DFT results

We ran r²SCAN on IrNi₂Fe₂ [C2/m, No. 12] and found that its formation energy is -0.08 eV atom⁻¹.
When cubic ZrCaO₃ [Pm-3m, No. 221] is calculated with HSE, the calculated lowest direct band-gap energy E_dir is 5.350 eV.
We ran PET-MAD-S 1.6 (machine-learned potential) on K5H3F2 [C2/m] and found that its volume per atom is 20.6 Å3/atom.
When NbKB₂O₆ [Pmn2₁, No. 31] is calculated with r²SCAN, the formation energy is -2.69 eV atom⁻¹.
When the complex formed by a F atom occupying an O lattice site and a Hf atom occupying an Al lattice site in theta-Al₂O₃ is calculated with HSE, the metastable double donor level (2+/+) above Ev is 4.90 eV, the metastable double donor level (2+/+) below Ec is 1.67 eV, the metastable donor level (+/0) above Ev is 4.77 eV and the metastable donor level (+/0) below Ec is 1.80 eV.
We ran r²SCAN on CrNb [Pm-3m, No. 221] and found that its unscreened plasma energy of the conduction electrons is 6.99 eV, its position of the lowest plasmon resonance is 11.13 eV, its solar absorptance of an opaque sample is 40 %, its fraction of daylight transmitted by a 10-nm-thick film is 13 % and its average interband dielectric loss factor ε″ over the 800–2500 nm band is 10.
We ran r2SCAN+rVV10 on KZnO₂Cl₃ [P2₁/c, No. 14] and found that its oxygen 2p occupation number per atom is 3.7 and its occupied O 2p band centre relative to the VBM is -4.74 eV.
We ran r2SCAN+rVV10 on LaTlK₂Br₆ [R3, No. 146] and found that its distance to the convex hull is 76 meV/atom, its E_coh per atom is 3.59 eV atom⁻¹, its ρ is 3.83 g cm⁻³ and its formation energy E_f calculated with spin–orbit coupling (SOC) is -1.837 eV atom⁻¹.
We ran r2SCAN shifted to the HSE06 gap on RbMnScS3 [Cmcm] and found that its n(0) is 2.26, its ε∞ is 5.11, its refractive index at 589 nm is 2.42, its optical anisotropy Δn in the long-wavelength limit is 0.246, its optical anisotropy Δn (589 nm) is 0.358 and its Abbe number (νd) is 8.8.
We ran mBEEF on CrPdSe₄ [P2/m, No. 10] (FM ordering) (remark: doubtful: it includes the strain energy of another functional's geometry) and found that its formation energy is -0.37 eV atom⁻¹.
When AuPd₉Nb₂ [P4/mmm, No. 123] is calculated with r²SCAN, the lightness in the CIE L*a*b* color space is 84, the CIELAB a* is 0.00, the CIE b* is 3 and the CIELAB chroma C* is 3.
We ran HISS on ordered Pd₅Zn₀.₅Cd₀.₅ [C2/m, No. 12] and found that its volume per atom is 15.1 Å3/atom.
When Tl₂AcO [P4/nmm, No. 129] is calculated with r2SCAN+rVV10, the formation energy is -1.71 eV atom⁻¹.
When the random-alloy phase of InPAs (As fraction 0.756) [F-43m, No. 216] is calculated with HSE, the calculated energy gap including spin-orbit interaction is 0.57 eV and the calculated Eg bowing factor is 0.08 eV.
When hole transport in CuAu-ordered InCuS₂ is calculated with r2SCAN+SOC (remark: The undoped crystal's own electrons and holes change the coefficient by 10 μV/K or more up to 10¹⁹ per cm³ at 600 K and up to 10²⁰ at 900 K, and the second set's often at heavier doping and lower temperature too. Those values, of which some even have their sign reversed, hang on the gap, and on giving electrons and holes the same relaxation time. r2SCAN usually makes a gap too narrow. HSE06 gives these bands a gap of 1.12 eV), the (S²σ/τ)_max at room temperature is 16 ×10¹⁰ W/(m K² s), the (S²σ/τ)_max at T = 600 K is 44 ×10¹⁰ W/(m K² s) and the (S²σ/τ)_max at T = 900 K is 72 ×10¹⁰ W/(m K² s).
We ran r2SCAN+U on Pu₂Rb₂O₇ [Imma, No. 74] and found that its formation energy is -2.53 eV atom⁻¹.
We ran HSE on S substituting for O (5-fold site) in orthorhombic SrSnO3 [Pnma] (1 in 24) and found that its lattice constant a is 5.809 Å, its lattice parameter b is 8.081 Å, its lattice constant c is 5.792 Å, its average distance from the dopant site to its 2 nearest neighbors is 2.346 Å and its relative change in volume per atom is 3.060 %.
We ran r²SCAN on a small electron polaron in Ga₂CaS₄ [Fddd, No. 70] and found that its self-trapping energy is 0.17 eV, its energy level below the conduction band minimum is 1.03 eV and its distortion energy E_dist is 0.86 eV.
We ran r²SCAN on RhCoMo₂ [Pmmm, No. 47] and found that its principal component of the electric field gradient at the molybdenum site is 1.00 ×10²¹ V/m², its asymmetry parameter of the electric field gradient at Mo is 0.08, its Mo quadrupolar coupling constant CQ (absolute value) is 0.531 MHz, its Mo NQR frequency ν_NQR (highest line) is 0.159 MHz, its principal component of the electric field gradient at the cobalt site is 2.28 ×10²¹ V/m² and its asymmetry parameter of the electric field gradient at Co is 0.18.
When FeSmSb₃ [Pbcm, No. 57] is calculated with r²SCAN, the average Sm Bader charge is 1.53 e, the average Fe Bader charge is 0.16 e and the average Sb Bader charge is -0.56 e.
We ran r²SCAN on AgSeS [P2/m, No. 10] and found that its Drude plasma frequency is 4.58 eV, its root-mean-square Fermi velocity is 6.29 ×10⁵ m/s, its ρ0 × λ is 15.2 ×10⁻¹⁶ Ω m², its lowest plasma frequency ωp is 4.27 eV, its maximum plasma frequency is 5.05 eV and its product of bulk resistivity and mean free path (ρ0λ) along the optimal axis is 12.6 ×10⁻¹⁶ Ω m².
We ran r2SCAN+rVV10 on Y₂LaTe₃ [Immm, No. 71] and found that its principal component of the electric field gradient at the lanthanum site is -5.07 ×10²¹ V/m², its asymmetry parameter of the electric field gradient at La is 0.03, its La quadrupolar coupling constant CQ (absolute value) is 25.3 MHz, its La NQR frequency ν_NQR (highest line) is 5.41 MHz, its principal component of the electric field gradient at the yttrium site is 1.38 ×10²¹ V/m² and its asymmetry parameter of the electric field gradient at Y is 0.15.
We ran r²SCAN on Pr3Si2O8Cl [C2/c] (at 600 K) and found that its single-grain lattice thermal conductivity κl (a axis, 100 nm grain) is 1.0 W m-1 K-1, its b-axis lattice thermal conductivity of a single 100 nm grain is 0.99 W m-1 K-1 and its c-axis lattice thermal conductivity of a single 100 nm grain is 1.3 W m-1 K-1.
When Rh₁₂YB₆ [R-3m, No. 166] is calculated with r²SCAN, the principal component of the electric field gradient at the yttrium site is -5.47 ×10²¹ V/m², the asymmetry parameter of the electric field gradient at Y is 0.00, the principal component of the electric field gradient at the boron site is 0.62 ×10²¹ V/m², the asymmetry parameter of the electric field gradient at B is 0.79, the B quadrupolar coupling constant CQ (absolute value) is 0.605 MHz and the B NQR frequency ν_NQR (highest line) is 0.332 MHz.
We ran r2SCAN+rVV10 on Ca₂Ge₂Bi [P4/mbm, No. 127] and found that its average Ca Bader charge is 1.38 e, its average Ge Bader charge is -1.13 e and its average Bi Bader charge is -0.49 e.
We ran r²SCAN on BiAlHg₂O₆ [R3, No. 146] (lattice parameters set to Cd₂AlBiO₆ values) (remark: without LO-TO splitting) and found that its maximum zone-center phonon frequency (no LO-TO splitting) is 628 cm-1.
When Mo₆YbSe₈ [R-3, No. 148] is calculated with r²SCAN, the EF-referenced center of mass of the occupied Se 4p partial DOS is -3.47 eV.
We ran r²SCAN on Ir₂RhTi [P4/mmm, No. 123] and found that its interband ε2 at 3 eV is 38 and its interband ε2 at 5 eV is 7.6.
We ran HSE06+D3 on orthorhombic Cs₂SO₄ and found that its lattice constant a is 8.155 Å, its lattice parameter b is 6.201 Å and its lattice constant c is 10.862 Å. Experimentally, it has a = 8.239, b = 6.256, c = 10.937 Å (diffraction, on the paper's own axes).
We ran HSE on BiCu₃O₄ [I-42m, No. 121] and found that its calculated bandgap is 0.00 eV.
We ran r2SCAN+rVV10 on ordered Rb₀.₅K₀.₅Br [R-3m, No. 166] and found that its formation energy is -1.98 eV atom⁻¹.
We ran r2SCAN+SOC on CuPCl [R-3m, No. 166] and found that its magnitude of the valence-band spin splitting is 0.00 meV, its spin-splitting coefficient αVB is 0.00 eV Å, its conduction band spin-splitting energy is 0.00 meV and its conduction-band spin-splitting constant α is 0.00 eV Å.